DFT results

Ag₃Sn (No. 221) | DFT-LDA | atomic volume 17.5 Å³ per atom; vs experimental value: Ag3Sn (Pmmn): volume = 18.49 Å³/atom (diffraction)
NaLi₃SiO₄ (No. 88) | DFT (r2SCAN) | electronic contribution to the dielectric constant 2.50 | lowest optical phonon frequency 75 1/cm | maximum zone-center phonon frequency with LO-TO splitting 1007 1/cm | polar coupling factor 1/ε(∞) − 1/ε(0) 0.272
GaSb-based alloy (AlSb fraction: 12%, dopant: Mg, doping level: 10^19.8/cm³, growth temp.: 700 °C, anion share: 1) | VASP (PBEsol with hybrid band edges) (remark: in holes, at the solubility limit) | doping limit in cm⁻³ (log10) 19.46
RbO3Br (R3m), -0.5% biaxial strain in the (0001) plane | DFT (PBEsol) | calculated Eg 3.68 eV
BiBO₃ (bismuth orthoborate) (No. 33) | DFT (r2SCAN) | net magnetic moment μ 0.00 μB per atom
WNi (No. 123), neutral nickel vacancy defect, supercell size: 32 atoms | DFT (PBEsol) | N(E) within ~0.4 eV of EF 0.873 states/eV per atom
La₂InAs (No. 63) | DFT (r2SCAN) | net magnetic moment μ 0.00 μB per atom
Cs₂NaBiBr₆ (No. 164) | hybrid DFT (HSE06) | calculated smallest direct band-gap energy Eg,dir 4.12 eV
LaSc(BO₃)₂ (No. 5) | DFT (r2SCAN) | net magnetic moment μ 0.00 μB per atom
zinc-blende Si₀.₅Ge₀.₅ | DFT (PBEsol) (remark: doubtful) | average linear thermal expansion coefficient at 300 K 4.241 ppm/°C
Sr₄Co₃O₉ (No. 8) | r2SCAN+U | density ρ 5.49 g/cm^3
ScRuAs (No. 62) | DFT (PBE) | calculated Eg 0.00 eV
Hf₅Te₄ (No. 87) | DFT (r2SCAN) | enthalpy of formation -0.72 eV atom⁻¹
CsKNb₂O₆ (No. 160) | DFT (r2SCAN) (remark: without LO-TO splitting) | maximum zone-center phonon frequency (no LO-TO splitting) 856 1/cm
GaTaTe₄ (No. 10), two-dimensional structure, thickness of 3 layers | PBE+D3(BJ) | energy of cleavage 0.54 J/m2
Pd2In3 (P-3m1) | PET-OMAD-S (machine-learned potential) | C44 35.05 GPa | Poisson's ratio from the Hill-averaged bulk and shear moduli 0.338 | vL (polycrystal) 3.994 km/s | transverse elastic wave velocity in the polycrystal 1.977 km/s | θD from elastic constants 244.9 K
AlVO₄ (aluminium orthovanadate) (No. 148) | r2SCAN+rVV10 | atomic volume 11.7 Å³ per atom
Na₃AlF₆ (sodium aluminum hexafluoride) (No. 146) | DFT (PBEsol) | calculated smallest direct band-gap energy Eg,dir 6.76 eV
K₂PtAs₂ (No. 63) | DFT (r2SCAN) | atomic volume 28.1 Å³ per atom
omega-titanium, under 6 GPa pressure | GFN1-xTB (tight binding) | frequency of the lowest Γ-point optical mode (negative values denote imaginary frequencies) -59.16 1/cm
CePt₅P (No. 123) | DFT (r2SCAN) | enthalpy of formation -0.76 eV atom⁻¹
Na2NiRuAs2 (P4/nmm) | DFT (r2SCAN) | net magnetic moment μ 0.00 μB per atom
HfMoN₂ (No. 187) | DFT (PBEsol) | N(E) within ~0.2 eV of EF 0.612 states/eV per atom | average Fermi velocity 2.791 10⁵ m/s | Voigt–Reuss–Hill shear modulus 133.1 GPa | aggregate Young's modulus Y (VRH) 349.4 GPa | C11 500.9 GPa | C12 202.8 GPa
CsRb₂Cl₃ (No. 164) | GW (G₀W₀@PBE) | calculated Eg 7.63 eV